Within r²SCAN, CrB-type ZrAl (space group Cmcm) is found to have a heat capacity Cv at 50 K of 9.4 J/(mol K), a heat capacity Cv at 100 K of 25.4 J/(mol K), a heat capacity Cv at 200 K of 40.4 J/(mol K), a heat capacity Cv at 298 K of 45.2 J/(mol K), a heat capacity Cv at 600 K of 48.6 J/(mol K) and a heat capacity Cv at 1000 K of 49.4 J/(mol K).
palladium(II) disulfate (PdS2O7) (space group P2₁/c) was studied in r²SCAN, where its heat capacity Cv at 50 K equals 34 J/(mol K), its heat capacity Cv at 100 K equals 74 J/(mol K), its heat capacity Cv at 200 K equals 127 J/(mol K), its heat capacity Cv at 298 K equals 161 J/(mol K), its heat capacity Cv at 600 K equals 212 J/(mol K) and its heat capacity Cv at 1000 K equals 234 J/(mol K).
Within r2SCAN+rVV10, ordered Ba₀.₈Sr₀.₂S (space group Immm) is found to have a heat capacity Cv at 50 K of 18.8 J/(mol K), a heat capacity Cv at 100 K of 35.8 J/(mol K), a heat capacity Cv at 200 K of 45.4 J/(mol K), a heat capacity Cv at 298 K of 47.8 J/(mol K), a heat capacity Cv at 600 K of 49.4 J/(mol K) and a heat capacity Cv at 1000 K of 49.6 J/(mol K).
Sr₂CaP₄ (space group Fdd2) was studied in r2SCAN+rVV10, where its heat capacity Cv at 50 K equals 42.0 J/(mol K), its heat capacity Cv at 100 K equals 99.4 J/(mol K), its heat capacity Cv at 200 K equals 145.6 J/(mol K), its heat capacity Cv at 298 K equals 160.3 J/(mol K), its heat capacity Cv at 600 K equals 170.8 J/(mol K) and its heat capacity Cv at 1000 K equals 172.9 J/(mol K).
AgGa3As2Se2 (space group P-4m2) was studied in r²SCAN, where its heat capacity Cv at 50 K equals 68.0 J/(mol K), its heat capacity Cv at 100 K equals 129.6 J/(mol K), its heat capacity Cv at 200 K equals 176.0 J/(mol K), its heat capacity Cv at 298 K equals 188.0 J/(mol K), its heat capacity Cv at 600 K equals 196.8 J/(mol K) and its heat capacity Cv at 1000 K equals 198.4 J/(mol K).
When CoAl2O4 (Fd-3m) is measured, the heat capacity is 132.23 J/(mol K) (298 K). Within r2SCAN+U, cobalt aluminum oxide (CoAl2O4) (space group Fd3̄m) is found to have a heat capacity Cv at 50 K of 6.3 J/(mol K), a heat capacity Cv at 100 K of 28.7 J/(mol K), a heat capacity Cv at 200 K of 82.6 J/(mol K), a heat capacity Cv at 298 K of 118.3 J/(mol K), a heat capacity Cv at 600 K of 156.8 J/(mol K) and a heat capacity Cv at 1000 K of 168.0 J/(mol K).
Within r2SCAN+rVV10, InSb2Se3 (space group P-3m1) is found to have a heat capacity Cv at 50 K of 73.2 J/(mol K), a heat capacity Cv at 100 K of 118.2 J/(mol K), a heat capacity Cv at 200 K of 140.4 J/(mol K), a heat capacity Cv at 298 K of 145.2 J/(mol K), a heat capacity Cv at 600 K of 148.8 J/(mol K) and a heat capacity Cv at 1000 K of 149.4 J/(mol K).
Within r2SCAN+rVV10, AgFe₂GaTe₄ (space group I4̄2m) is found to have a heat capacity Cv at 50 K of 87.2 J/(mol K), a heat capacity Cv at 100 K of 147.2 J/(mol K), a heat capacity Cv at 200 K of 183.2 J/(mol K), a heat capacity Cv at 298 K of 192.0 J/(mol K), a heat capacity Cv at 600 K of 197.6 J/(mol K) and a heat capacity Cv at 1000 K of 199.2 J/(mol K).
FeTh₂S₅ (space group C2/c) was studied in r²SCAN, where its heat capacity Cv at 50 K equals 53.6 J/(mol K), its heat capacity Cv at 100 K equals 116.0 J/(mol K), its heat capacity Cv at 200 K equals 169.6 J/(mol K), its heat capacity Cv at 298 K equals 184.8 J/(mol K), its heat capacity Cv at 600 K equals 196.0 J/(mol K) and its heat capacity Cv at 1000 K equals 198.4 J/(mol K).
Ti₂FePtSb₂ (space group I4̄2d) was studied in r²SCAN, where its heat capacity Cv at 50 K equals 31.8 J/(mol K), its heat capacity Cv at 100 K equals 83.4 J/(mol K), its heat capacity Cv at 200 K equals 126.0 J/(mol K), its heat capacity Cv at 298 K equals 138.0 J/(mol K), its heat capacity Cv at 600 K equals 146.4 J/(mol K) and its heat capacity Cv at 1000 K equals 148.8 J/(mol K).
Hg-1223 (Ba2Ca2Cu3HgO8) (space group P4/mmm) was studied in r²SCAN, where its heat capacity Cv at 50 K equals 75 J/(mol K), its heat capacity Cv at 100 K equals 178 J/(mol K), its heat capacity Cv at 200 K equals 293 J/(mol K), its heat capacity Cv at 298 K equals 339 J/(mol K), its heat capacity Cv at 600 K equals 382 J/(mol K) and its heat capacity Cv at 1000 K equals 392 J/(mol K).
C₃H₅N₉ (space group P1̄) was studied in r2SCAN+rVV10, where its heat capacity Cv at 50 K equals 37 J/(mol K), its heat capacity Cv at 100 K equals 71 J/(mol K), its heat capacity Cv at 200 K equals 117 J/(mol K), its heat capacity Cv at 298 K equals 162 J/(mol K), its heat capacity Cv at 600 K equals 270 J/(mol K) and its heat capacity Cv at 1000 K equals 340 J/(mol K).
Within r2SCAN+rVV10, C8H4KNO2 (space group P21/c) is found to have a heat capacity Cv at 50 K of 42 J/(mol K), a heat capacity Cv at 100 K of 80 J/(mol K), a heat capacity Cv at 200 K of 126 J/(mol K), a heat capacity Cv at 298 K of 170 J/(mol K), a heat capacity Cv at 600 K of 267 J/(mol K) and a heat capacity Cv at 1000 K of 328 J/(mol K).
Rh₃VS₄ (space group P4̄3m) was studied in r²SCAN, where its heat capacity Cv at 50 K equals 47.2 J/(mol K), its heat capacity Cv at 100 K equals 92.0 J/(mol K), its heat capacity Cv at 200 K equals 152.0 J/(mol K), its heat capacity Cv at 298 K equals 174.4 J/(mol K), its heat capacity Cv at 600 K equals 192.8 J/(mol K) and its heat capacity Cv at 1000 K equals 196.8 J/(mol K).
Li₄NpO₅ (space group I4/m) was studied in r²SCAN, where its heat capacity Cv at 50 K equals 19 J/(mol K), its heat capacity Cv at 100 K equals 72 J/(mol K), its heat capacity Cv at 200 K equals 157 J/(mol K), its heat capacity Cv at 298 K equals 196 J/(mol K), its heat capacity Cv at 600 K equals 234 J/(mol K) and its heat capacity Cv at 1000 K equals 243 J/(mol K).
Sc3GaO6 (space group R-3) was studied in r²SCAN, where its heat capacity Cv at 50 K equals 12 J/(mol K), its heat capacity Cv at 100 K equals 57 J/(mol K), its heat capacity Cv at 200 K equals 143 J/(mol K), its heat capacity Cv at 298 K equals 188 J/(mol K), its heat capacity Cv at 600 K equals 231 J/(mol K) and its heat capacity Cv at 1000 K equals 242 J/(mol K).
ordered CdTe₀.₂₅S₀.₇₅ (space group R3m) was studied in r2SCAN+rVV10, where its heat capacity Cv at 50 K equals 19.6 J/(mol K), its heat capacity Cv at 100 K equals 33.0 J/(mol K), its heat capacity Cv at 200 K equals 44.0 J/(mol K), its heat capacity Cv at 298 K equals 47.0 J/(mol K), its heat capacity Cv at 600 K equals 49.2 J/(mol K) and its heat capacity Cv at 1000 K equals 49.6 J/(mol K).
When ZrS2 (P-3m1) is measured, the heat capacity is 68.8 J/(mol K) (298 K). ZrS2 (space group R-3m) was studied in r2SCAN+rVV10, where its heat capacity Cv at 50 K equals 14.7 J/(mol K), its heat capacity Cv at 100 K equals 36.6 J/(mol K), its heat capacity Cv at 200 K equals 60.0 J/(mol K), its heat capacity Cv at 298 K equals 67.5 J/(mol K), its heat capacity Cv at 600 K equals 72.9 J/(mol K) and its heat capacity Cv at 1000 K equals 74.1 J/(mol K).
SrMg₁₄FeO₁₆ (space group Pmmm) was studied in r2SCAN+U, where its heat capacity Cv at 50 K equals 35 J/(mol K), its heat capacity Cv at 100 K equals 186 J/(mol K), its heat capacity Cv at 200 K equals 477 J/(mol K), its heat capacity Cv at 298 K equals 614 J/(mol K), its heat capacity Cv at 600 K equals 746 J/(mol K) and its heat capacity Cv at 1000 K equals 778 J/(mol K).
Ba₂YAlS₅ (space group Cmc2₁) was studied in r2SCAN+rVV10, where its heat capacity Cv at 50 K equals 59.4 J/(mol K), its heat capacity Cv at 100 K equals 126.9 J/(mol K), its heat capacity Cv at 200 K equals 186.3 J/(mol K), its heat capacity Cv at 298 K equals 205.2 J/(mol K), its heat capacity Cv at 600 K equals 219.6 J/(mol K) and its heat capacity Cv at 1000 K equals 222.3 J/(mol K).
K₅ThF₉ (space group Cmc2₁) was studied in r²SCAN, where its heat capacity Cv at 50 K equals 104 J/(mol K), its heat capacity Cv at 100 K equals 218 J/(mol K), its heat capacity Cv at 200 K equals 314 J/(mol K), its heat capacity Cv at 298 K equals 344 J/(mol K), its heat capacity Cv at 600 K equals 366 J/(mol K) and its heat capacity Cv at 1000 K equals 370 J/(mol K).
Within r²SCAN, TlZr₂(PO₄)₃ (space group R3̄c) is found to have a heat capacity Cv at 50 K of 68 J/(mol K), a heat capacity Cv at 100 K of 142 J/(mol K), a heat capacity Cv at 200 K of 241 J/(mol K), a heat capacity Cv at 298 K of 301 J/(mol K), a heat capacity Cv at 600 K of 391 J/(mol K) and a heat capacity Cv at 1000 K of 425 J/(mol K).
Ge2SiSe4 (space group P21/c) was studied in r2SCAN+rVV10, where its heat capacity Cv at 50 K equals 68.6 J/(mol K), its heat capacity Cv at 100 K equals 116.9 J/(mol K), its heat capacity Cv at 200 K equals 151.2 J/(mol K), its heat capacity Cv at 298 K equals 162.4 J/(mol K), its heat capacity Cv at 600 K equals 171.5 J/(mol K) and its heat capacity Cv at 1000 K equals 173.6 J/(mol K).
Ba₂HOAt (space group C2/m) was studied in r2SCAN+rVV10, where its heat capacity Cv at 50 K equals 52.0 J/(mol K), its heat capacity Cv at 100 K equals 74.5 J/(mol K), its heat capacity Cv at 200 K equals 93.0 J/(mol K), its heat capacity Cv at 298 K equals 103.0 J/(mol K), its heat capacity Cv at 600 K equals 117.0 J/(mol K) and its heat capacity Cv at 1000 K equals 121.5 J/(mol K).
ordered Sc₀.₁₂₅Ga₀.₈₇₅N (space group Cm) was studied in r²SCAN, where its heat capacity Cv at 50 K equals 3.8 J/(mol K), its heat capacity Cv at 100 K equals 13.0 J/(mol K), its heat capacity Cv at 200 K equals 26.6 J/(mol K), its heat capacity Cv at 298 K equals 35.4 J/(mol K), its heat capacity Cv at 600 K equals 45.2 J/(mol K) and its heat capacity Cv at 1000 K equals 48.2 J/(mol K).
In experiments on AlP (zincblende, F-43m), the heat capacity is 42 J/(mol K) (298.15 K). Within r²SCAN, aluminium phosphide (AlP) (space group P4₂/mnm) is found to have a heat capacity Cv at 50 K of 5.8 J/(mol K), a heat capacity Cv at 100 K of 16.8 J/(mol K), a heat capacity Cv at 200 K of 33.6 J/(mol K), a heat capacity Cv at 298 K of 41.0 J/(mol K), a heat capacity Cv at 600 K of 47.4 J/(mol K) and a heat capacity Cv at 1000 K of 49.0 J/(mol K).
Experiment gives NbB2 (P6/mmm) a heat capacity of 49.41 J/(mol K) (298.16 K, drop calorimetry). AlB2-type NbB2 (space group P6/mmm) was studied in r²SCAN, where its heat capacity Cv at 50 K equals 3.9 J/(mol K), its heat capacity Cv at 100 K equals 15.0 J/(mol K), its heat capacity Cv at 200 K equals 34.5 J/(mol K), its heat capacity Cv at 298 K equals 48.6 J/(mol K), its heat capacity Cv at 600 K equals 66.0 J/(mol K) and its heat capacity Cv at 1000 K equals 71.4 J/(mol K).
Within r²SCAN, Sc4Co7Ge6 (space group Im-3m) is found to have a heat capacity Cv at 50 K of 66 J/(mol K), a heat capacity Cv at 100 K of 219 J/(mol K), a heat capacity Cv at 200 K of 352 J/(mol K), a heat capacity Cv at 298 K of 389 J/(mol K), a heat capacity Cv at 600 K of 415 J/(mol K) and a heat capacity Cv at 1000 K of 420 J/(mol K).
Within r²SCAN, Ba₂YAlO₅ (space group P2₁/c) is found to have a heat capacity Cv at 50 K of 44.1 J/(mol K), a heat capacity Cv at 100 K of 96.3 J/(mol K), a heat capacity Cv at 200 K of 153.9 J/(mol K), a heat capacity Cv at 298 K of 181.8 J/(mol K), a heat capacity Cv at 600 K of 210.6 J/(mol K) and a heat capacity Cv at 1000 K of 219.6 J/(mol K).
Within r2SCAN+U, Co₃Al₂Si₃O₁₂ (space group Ia3̄d) is found to have a heat capacity Cv at 50 K of 38 J/(mol K), a heat capacity Cv at 100 K of 114 J/(mol K), a heat capacity Cv at 200 K of 248 J/(mol K), a heat capacity Cv at 298 K of 332 J/(mol K), a heat capacity Cv at 600 K of 440 J/(mol K) and a heat capacity Cv at 1000 K of 476 J/(mol K).
Within r2SCAN+U, NiGa2O4 (space group P4122) is found to have a heat capacity Cv at 50 K of 11.2 J/(mol K), a heat capacity Cv at 100 K of 43.4 J/(mol K), a heat capacity Cv at 200 K of 99.4 J/(mol K), a heat capacity Cv at 298 K of 130.2 J/(mol K), a heat capacity Cv at 600 K of 161.0 J/(mol K) and a heat capacity Cv at 1000 K of 169.4 J/(mol K).
rubidium beryllium fluoroborate (RbBe2(BO3)F2) (space group R3̄c) was studied in r²SCAN, where its heat capacity Cv at 50 K equals 32.4 J/(mol K), its heat capacity Cv at 100 K equals 63.0 J/(mol K), its heat capacity Cv at 200 K equals 107.1 J/(mol K), its heat capacity Cv at 298 K equals 139.5 J/(mol K), its heat capacity Cv at 600 K equals 189.9 J/(mol K) and its heat capacity Cv at 1000 K equals 209.7 J/(mol K).